Computed values

Nb3Se5Br7 (space group P21/m) by r2SCAN+rVV10 -> bulk modulus K 20 GPa
V6WCo (space group Pm-3) by r2SCAN -> DOS(EF) (with SOC) 1.11 per eV per atom, spin-orbit-corrected cohesive energy E_coh 5.02 eV per atom
BaRh2Si9 (space group C2/c), B on Si's site, site 4e at 0 0.75 0.25 by HSE06 -> (0/-) acceptor level above the valence band 0.00 eV, (0/-) acceptor level below the conduction band 0.34 eV
monoclinic magnesium tungsten oxide, +2.25% [100]/[010] shear strain by PBEsol -> lowest optical-branch frequency at the BZ center (negative for an imaginary mode) 97.61 1/cm, ε∞ (isotropic average) 4.411, long-wavelength refractive index n∞ averaged over polarisation directions 2.100 [measured: unstrained MgWO4 (P2/c): refractive index 2.2027 (at 633 nm, greatest principal value, prism coupler)]
Zr5FePb3 (space group P63/mcm) by r2SCAN with spin–orbit coupling -> magnetocrystalline anisotropy constant 0.49 MJ/m³, E_MCA 0.61 meV per magnetic atom, magnetic polarization J (spin only) 0.06 T
AgCuAuBr4 (space group I-4) by PBEsol -> V/N 26.5 Å^3/atom
disodium tellurite (Na2TeO3) (space group P321) by PBEsol -> electron band mass 1.08 m₀
K2Bi8Se13 (space group C2/m) by r2SCAN+rVV10 -> electron band mass 0.21 m₀
Cs3TeO4H (space group P-43m) by AM05 (remark: without LO-TO splitting) -> highest-frequency Γ mode without LO–TO splitting 758 1/cm
Rb2SnAs2 (space group Ibam), (130) slab, Rb-terminated, with a half layer of As and As beneath, from the bulk band edges by HSE06 -> surface ionisation energy 2.83 eV
W2Ru2Cu3Ni (space group Cm) by PBEsol -> aggregate compressional wave velocity VP 5.204 km s⁻¹, polycrystalline transverse sound velocity 2.386 km s⁻¹, ΘD (elastic) 341.8 K
Mo2Zn9Ga3 (space group P-3m1), (11-20) slab by r2SCAN -> E_vac − EF 4.35 eV
Ti2V2C3 (space group C2/m) by PET-MAD-S 1.6 (machine-learned potential) -> ΔEf -0.85 eV per atom
Hf2ZrGeO8 (space group I-42m), holes by HSE06 with spin–orbit coupling -> maximum power factor per unit relaxation time (PF/τ) at 300 K 21 ×10¹⁰ W/(m K² s), maximum power factor per unit relaxation time (PF/τ) at 600 K 41 ×10¹⁰ W/(m K² s), maximum power factor per unit relaxation time (PF/τ) at 900 K 47 ×10¹⁰ W/(m K² s)
MgZnSn2As4 (space group I-4), Li_{Zn} center by the study of a defect (r2SCAN+rVV10, against HSE06's band edges) -> ΔEf of the defect at midgap under optimal growth conditions for its formation 0.44 eV, formation energy of the defect on its preferred site (Fermi level at midgap, most favourable chemical potentials) 0.44 eV
BaV8O16 (space group P-1), (011) surface by r2SCAN+U (remark: with the H2O split) -> H2O adsorption energy at a metal or metalloid cation site -1.07 eV, ΔΔE_ads(H2O − NH3) at a metal/metalloid ion site 0.05 eV
LaAl3O6 (space group C2/c), electron transport by HSE06 with spin–orbit coupling -> maximum S²σ/τ at 300 K for abs(S) ≥ 100 μV/K 2.6 ×10¹⁰ W/(m K² s), maximum S²σ/τ at 600 K for abs(S) ≥ 100 μV/K 7.6 ×10¹⁰ W/(m K² s), maximum S²σ/τ at 900 K for abs(S) ≥ 100 μV/K 20 ×10¹⁰ W/(m K² s)
Hg2CdS3 (space group Cmc21) by r2SCAN+rVV10 (remark: without LO-TO splitting) -> highest-frequency Γ mode without LO–TO splitting 295 1/cm
K2ZrI6 (space group R-3) by r2SCAN+rVV10 -> EFG Vzz (K) 0.75 ×10²¹ V/m², K quadrupolar asymmetry parameter ηQ 0.00, K quadrupolar coupling constant CQ (absolute value) 1.09 MHz, K NQR frequency ν_NQR (highest line) 0.546 MHz, EFG Vzz (Zr) 0.48 ×10²¹ V/m², Zr quadrupolar asymmetry parameter ηQ 0.00
LaAg5Cl8 (space group I-4) by r2SCAN -> occupied Cl 3p band centre relative to the VBM -2.97 eV
Mo2Ni11PdZn2 (space group I4/mmm) by PET-OMat-S (machine-learned potential) -> polycrystalline transverse sound velocity 3.017 km s⁻¹, ΘD (elastic) 439.8 K
Zr3In7 (space group C2/m) by r2SCAN -> NN In–In separation 3.01 Å, nearest-neighbour Zr–In distance 3.05 Å
KZnPuBr6 (space group P-31c) by r2SCAN+U -> energy above hull (E_hull) 57 meV per atom, D_calc 4.36 g/cm3
Ag2Bi2Al2S3Cl8 (space group P-62c) by r2SCAN+rVV10 -> energy above hull (E_hull) 6 meV per atom, cohesive energy Ec 3.46 eV per atom, D_calc 3.91 g/cm3, DFT+SOC formation energy -1.155 eV per atom